Calculated properties

O2 Te1 in #11 was studied in HSE06, where its theoretical minimum vertical gap between the valence and conduction bands equals 3.75 eV. Measurements on O2 Te1 (alpha-O2 Te1 (paratellurite), P41212) find a smallest direct gap of 3.79 eV (powder, diffuse reflectance spectroscopy).

SrPu(PO4)2 in C2/m was studied in HSE06, where its theoretical minimum vertical gap between the valence and conduction bands equals 3.06 eV.

Rb4(O2)Br3 in C2/c was studied in r2SCAN+rVV10, where its theoretical minimum vertical gap between the valence and conduction bands equals 1.07 eV.

Be1 Cs2 Ge1 Te4 in #70 was studied in HSE06, where its theoretical minimum vertical gap between the valence and conduction bands equals 1.82 eV and its theoretical Eg (with SOC) equals 1.51 eV.

Bi1 O3 Sc1 in #160 was studied in HSE06, where its theoretical minimum vertical gap between the valence and conduction bands equals 4.65 eV, its theoretical Eg (with SOC) equals 4.08 eV and its theoretical SOC-corrected minimum direct gap equals 4.40 eV.

C8H20N6NiS2 in P-1 was studied in HSE06, where its theoretical minimum vertical gap between the valence and conduction bands equals 3.62 eV and its theoretical Eg (with SOC) equals 3.61 eV.

Within HSE06, Am2 O7 Sr1 Ti2 in #139 is found to have a theoretical minimum vertical gap between the valence and conduction bands of 0.74 eV.

O6 Rb3 Tb2 Y1 in #12 was studied in HSE06 (remark: 4f levels left out), where its theoretical minimum vertical gap between the valence and conduction bands equals 5.15 eV.